First-principles data

At the r²SCAN, of the electrons alone, at long wavelengths level, orthorhombic Li₂IBr (Pna2₁, No. 33) shows a birefringence of 0.012 and a refractive index of 1.706.
At the r²SCAN, of the electrons alone level, BN9 (R3) shows a birefringence of 0.333 and a refractive index of 1.534.
According to r²SCAN, of the electrons alone, at long wavelengths, β-diboron trioxide has a birefringence of 0.029 and a refractive index of 1.704. In experiments on B2O3 (amorphous), the refractive index is 1.485 (at 589 nm). In experiments on B2O3 (hexagonal, P3121), the size of the birefringence is 0.033.
According to r²SCAN, of the electrons alone, at long wavelengths, NaTl3Th2Te6 (C2/m) has a birefringence of 0.150 and a refractive index of 2.903.
At the r²SCAN, of the electrons alone level, tetragonal Al₂PbTe₄ (I422, No. 97) shows a birefringence of 0.048 and a refractive index of 3.301.
At the r²SCAN, of the electrons alone, at long wavelengths level, NaGeP (P63mc) shows a birefringence of 0.650 and a refractive index of 2.994.
At the r²SCAN, of the electrons alone level, orthorhombic TlC₂N₃ (Cmcm, No. 63) shows a birefringence of 0.590 and a refractive index of 1.975.
At the HSE06, of the electrons alone, at long wavelengths level, cubic thallium fluorosilicate shows a birefringence of 0.000 and a refractive index of 1.530. In the lab, it shows a refractive index of 1.546 (powder, at 589 nm, grain immersion in white light).
According to r²SCAN, of the electrons alone, at long wavelengths, LiBe2F5 (P21) has a birefringence of 0.001 and a refractive index of 1.343.
At the r²SCAN, of the electrons alone, at long wavelengths level, Sc2(CN2)3 (C2/m) shows a birefringence of 0.792 and a refractive index of 2.081.
At the HSE06, of the electrons alone, at long wavelengths level, rhombohedral CaBa₂B₆O₁₂ (R3̄, No. 148) shows a birefringence of 0.121 and a refractive index of 1.619.
At the r²SCAN, of the electrons alone, at long wavelengths level, orthorhombic NaBBr₄ (Cmcm, No. 63) shows a birefringence of 0.048 and a refractive index of 1.728.
According to r²SCAN, of the electrons alone, SiIBr (Pnma) has a birefringence of 0.169 and a refractive index of 2.020.
According to r²SCAN, of the electrons alone, at long wavelengths, tetragonal BeSnP₂O₈ (P4̄, No. 81) has a birefringence of 0.042 and a refractive index of 1.610.
According to HSE06, of the electrons alone, at long wavelengths, monoclinic Mg₇H₁₂F₂ (Cm, No. 8) has a birefringence of 0.197 and a refractive index of 1.535.
According to r²SCAN, of the electrons alone, at long wavelengths, cubic K₄Si₃B₃O₁₂Cl (P4̄3n, No. 218) has a birefringence of 0.000 and a refractive index of 1.556.
According to r²SCAN, of the electrons alone, at long wavelengths, tetragonal AgK₄Cl₅ (I4, No. 79) has a birefringence of 0.002 and a refractive index of 1.603.
At the r²SCAN, of the electrons alone, at long wavelengths level, monoclinic Sn₂Tl₂Te₃ (C2/m, No. 12) shows a birefringence of 0.974 and a refractive index of 4.690.
According to HSE06, of the electrons alone, at long wavelengths, rhombohedral rubidium iodate (R3m, No. 160) has a birefringence of 0.119 and a refractive index of 1.731.
According to r²SCAN, of the electrons alone, at long wavelengths, NaZrHO2 (P4mm) has a birefringence of 0.102 and a refractive index of 2.041.
According to r²SCAN, of the electrons alone, tetragonal Al₂InRbTe₄ (I422, No. 97) has a birefringence of 0.108 and a refractive index of 2.846.
According to HSE06, of the electrons alone, at long wavelengths, tetragonal YOCl (P4/nmm) has a birefringence of 0.063 and a refractive index of 1.960.
According to r²SCAN, of the electrons alone, at long wavelengths, tetragonal bismuth(III) oxyiodide (P4/nmm, No. 129) has a birefringence of 0.444 and a refractive index of 2.644.
According to r²SCAN, of the electrons alone, at long wavelengths, monoclinic VO₄Cl (P2₁, No. 4) has a birefringence of 0.736 and a refractive index of 2.113.
At the r²SCAN, of the electrons alone, at long wavelengths level, tetragonal In₈LuP₉S₃₆ (I4̄, No. 82) shows a birefringence of 0.039 and a refractive index of 2.296.
At the r²SCAN, of the electrons alone, at long wavelengths level, K2ThSb2 (P-3m1) shows a birefringence of 0.807 and a refractive index of 3.029.
According to r²SCAN, of the electrons alone, orthorhombic Cu₂CsI₃ (Cmcm, No. 63) has a birefringence of 0.077 and a refractive index of 2.049.
At the r²SCAN, of the electrons alone, at long wavelengths level, rhombohedral Pd₂KS₃ (R3̄m, No. 166) shows a birefringence of 1.295.
According to r²SCAN, of the electrons alone, at long wavelengths, clinopyroxene ZnSiO3 (C2/c) has a birefringence of 0.049 and a refractive index of 1.755. When ZnSiO3 (amorphous) is measured, the refractive index is 1.65 (at 589 nm).
According to r²SCAN, of the electrons alone, at long wavelengths, Hg2Sb3Br (C2/c) has a birefringence of 0.376 and a refractive index of 3.609.
At the r²SCAN, of the electrons alone, at long wavelengths level, monoclinic thallium tetrachloroaurate (C2/c, No. 15) shows a birefringence of 0.271 and a refractive index of 2.119.
At the r²SCAN, of the electrons alone, at long wavelengths level, orthorhombic BiRbCl₃F (Pmma, No. 51) shows a birefringence of 0.332 and a refractive index of 1.839.